With HSE, we obtain for SrSiN2 (P21/c) a computed energy gap of 4.08 eV. In experiments on it, the band gap is 4.2 eV (powder, diffuse reflectance).

Calculations on AgPdSbSn (P3m1) with GGA-PBEsol yield a ρ of 8.818 g/cc, an average distance from each atom to its closest neighbor of 2.735 Å, an a-axis length of 4.220 Å, a c of 5.552 Å and a ⟨d⟩ from the Ag site to its 8 NNs of 2.864 Å.

With optB88-vdW, we obtain for L12 Al3Sc a V/N of 17.6 Å^3/atom.

With a learned potential, which relaxed it where DFT didn't, we obtain for MgMo3N5Zn (P3m1) a MLIP-optimized volume of 9.70 Å^3/atom, a formation energy (MLIP relaxation, no DFT) of -0.583 eV/atom and an energy above hull after MLIP-only relaxation of 28 meV atom⁻¹.

With GGA-PBE, we obtain for AgCrS2 (R-3m) a V/N of 19.5 Å^3/atom. Experiment gives AgCrS2 (R3m) a volume of 18.11 Å³/atom (diffraction).

Calculations on BaMgSi (P4/nmm) with GGA-PBE yield a ρ of 3.70 g/cc, a formation energy with respect to competing phases of -87 meV atom⁻¹, a cohesive energy of the solid of 3.05 eV/atom and an electronic density of states at the Fermi level N(E_F) of 0.10 per eV per atom. When it is measured, the density is 3.76 g/cm³ (anti-PbFCl type, from cell volume, X-ray).

With r2SCAN+rVV10, we obtain for BaHgK2Sb2 (Pmc21) an enthalpy of formation of -0.75 eV/atom.

With r²SCAN, we obtain for MoPt2Si3 (Pmc21) a ρ of 10.73 g/cc, a formation energy with respect to competing phases of -13 meV atom⁻¹, a cohesive energy of the solid of 5.81 eV/atom and an electronic density of states at the Fermi level N(E_F) of 0.18 per eV per atom.